Calculated properties

crystal & symmetry & system & measured & method & remark & result \\
\hline
molybdomenite (PbSeO$_3$) & - & hole-type charge carriers & - & HSE06 + spin-orbit coupling & - & S (600 K, doping 1e+18 cm⁻³) 670 μV/K; S (600 K, doping 1e+19 cm⁻³) 472 μV/K; S (600 K, doping 1e+20 cm⁻³) 276 μV/K; S (600 K, doping 1e+21 cm⁻³) 102 μV/K \\
C2/m Gd3BiO3(20-1) on P-3m1 ThCu2P2(0001) & - & - & - & r2SCAN+rVV10 & - & work of separation W$_{sep}$ 1.25 J/m2; minimum interfacial distance 2.60 Å; interfacial dipole -0.10 eV \\
chalcopyrite AlCuTe$_2$ & - & - & - & r2SCAN + spin-orbit coupling & - & 900 K intrinsic carrier concentration 6.5e+15 cm⁻³ \\
In$_2$Si$_2$O$_7$ & C2/m & Si$_\text{i}$ defect & - & r2SCAN with HSE06 band edges & further charges may be stable & (4+/2+) CTL above the VBM 2.70 eV; (4+/2+) CTL below the CBM 2.02 eV; (2+/0) CTL above the VBM 3.90 eV; (2+/0) CTL below the CBM 0.82 eV \\
Cr-Ru-Ir-Ga compound CrRuIrGa & R3m & +2% uniaxial strain parallel to [1$\bar{1}$00] & - & PET-OMat-S (machine-learned potential) & - & total energy per atom referenced to zero strain 4.845 meV per atom; longitudinal stress in uniaxial tension (+) or compression (−) 5.570 GPa \\
barium magnesium tungsten oxide Ba$_3$MgW$_2$O$_9$ & C2 & - & - & r2SCAN+U shifted to the HSE06 gap & - & real part of the refractive index for E ∥ b at 589 nm 1.70; n(589 nm) at 38° from c 1.72; refractive index at 589 nm for light polarized at 37° to a 2.42 \\
CeMn2SnO6 & R3, #146 & - & - & r2SCAN+U & - & formation energy from the elements -2.4 eV per atom \\
zirconium manganese boride Zr$_2$Mn$_5$B$_4$ & Fmmm & - & - & r²SCAN & - & nearest-neighbour bond length d(Mn–B) 1.98 Å; nearest-neighbour bond length d(Zr–B) 2.65 Å \\
Pt-Ag compound Pt$_5$Ag$_3$ & C2/m & Li$_\text{Ag}$ defect (site 1 of 2), sublattice concentration 1/9 & - & HISS & - & density of states within about 0.4 eV of the Fermi energy 0.517 states/eV per atom \\
LaZn3N3 & P63/mmc & - & - & r²SCAN & - & stiffness coefficient c$_{11}$ 232 GPa; stiffness coefficient c$_{12}$ 96.3 GPa; stiffness coefficient c$_{13}$ 76.0 GPa; stiffness coefficient c$_{33}$ 278 GPa; stiffness coefficient c$_{44}$ 69.1 GPa \\
Ni-In-Ga compound Ni$_5$InGa$_2$ & I4/mmm & - & - & r²SCAN & - & per-atom electron population of the occupied Ga(4s) states 1.1; barycentre of the filled part of the Ga 4s band referenced to the Fermi energy -7.85 eV; per-atom electron population of the occupied Ga(4p) states 2.5; barycentre of the filled part of the Ga 4p band referenced to the Fermi energy -4.77 eV \\
Ge$_2$P$_2$S$_6$ & Pc & As$_\text{S}$ defect, at (0.2, 0.07, 0.34) on Wyckoff site 2a, growth optimized to form this defect & - & r2SCAN+rVV10 with HSE06 band edges & - & formation energy in the +3 charge state with the Fermi level at the valence band maximum 0.65 eV; formation energy in the +2 charge state with the Fermi level at the valence band maximum 0.15 eV; formation energy in the +1 charge state with the Fermi level at the valence band maximum 0.43 eV; formation energy in the 0 charge state with the Fermi level at the valence band maximum 1.12 eV; formation energy in the -1 charge state with the Fermi level at the valence band maximum 2.13 eV \\
Gd$_4$Ni$_2$Si$_2$Bi & Pnma & - & - & r²SCAN & - & computed VBM–CBM gap 0.0 eV \\
potassium actinium telluride KAcTe$_2$ & P6$_3$/mmc & - & - & HSE06 & - & computed VBM–CBM gap 2.4 eV \\
samarium ruthenium boride SmRu$_3$B$_2$ & P6/mmm & - & - & r²SCAN & - & electric field gradient (EFG) V$_{zz}$ at ruthenium nuclei -6.58 ×10²¹ V/m²; η$_Q$(Ru) 0.89; magnitude of the Ru quadrupole coupling constant 73.2 MHz; highest Ru NQR frequency 19.7 MHz; electric field gradient (EFG) V$_{zz}$ at boron nuclei -0.15 ×10²¹ V/m²; η$_Q$(B) 0.00 \\
silver gallium aluminum sulfide Ag$_2$GaAlS$_4$ & I$\bar{4}$ & - & - & PBEsol, with HSE06's band energies & - & electron mobility weighted by the density-of-states effective mass to the power 3/2 37 cm²/(V s); electron mobility μ$_n$ parallel to c (tetragonal, trigonal or hexagonal symmetry) 370 cm²/(V s) \\
thallium vanadium chloride Tl$_2$VCl$_5$ & P4/mmm & - & - & r2SCAN+U+rVV10 shifted to the HSE06 gap & - & index of refraction at 589 nm for light polarized perpendicular to the c-axis 2.02; real part of the refractive index for E ∥ c at 589 nm 1.97 \\
tin oxide SnO & P2$_1$2$_1$2$_1$ & - & SnO (P4/nmm): Debye temperature 245 K & r²SCAN & - & ratio of bulk modulus to shear modulus 1.66; longitudinal wave velocity 2.81 km/s; transverse sound velocity 1.62 km/s; Debye velocity 1.80 km/s; Debye temperature θ$_D$ 199 K; minimum lattice thermal conductivity 0.46 W m-1 K-1 \\
niobium telluride Nb$_5$Te$_4$ & I4/m & spin-restricted & Nb5Te4 (I4/m): volume 21.63 Å³/atom (diffraction) & r²SCAN & - & V/N 22 A^3/atom \\
Ce2UNpN6 & P21/c & - & - & r²SCAN & - & ρ × λ (worst axis) 779 ×10⁻¹⁶ Ω m²; transport spin polarization P$_t$ 100 % \\
ScTaNi2Sn2 & Pmn21 & - & - & HSE06 & - & computed smallest direct gap 0.55 eV; computed band gap in the presence of spin-orbit coupling 0.44 eV; computed direct band gap with SOC 0.53 eV \\
Na-Pd-Au-In compound Na$_2$PdAuIn$_4$ & Amm2 & - & - & r²SCAN & - & spectral extent of optical hyperbolicity 0.00 eV; mean imaginary dielectric constant ε₂ due to interband transitions at wavelengths of 800 to 2500 nm 38 \\
Ti-Pd-Zn compound TiPd$_3$Zn$_2$ & P4/mmm & - & - & r²SCAN & metallic, and in good metals electrons carry most of the heat & ratio of bulk modulus to shear modulus 2.65; longitudinal wave velocity 5.08 km/s; transverse sound velocity 2.54 km/s; Debye velocity 2.85 km/s; Debye temperature θ$_D$ 349 K; minimum lattice thermal conductivity 0.95 W m-1 K-1 \\
bismuth gallium sulfide BiGa$_2$S$_4$ & P4/nnc & Br$_\text{S}$ defect & - & HSE06 & - & (+/−) CTL above the VBM 2.31 eV; (+/−) CTL below the CBM 0.98 eV \\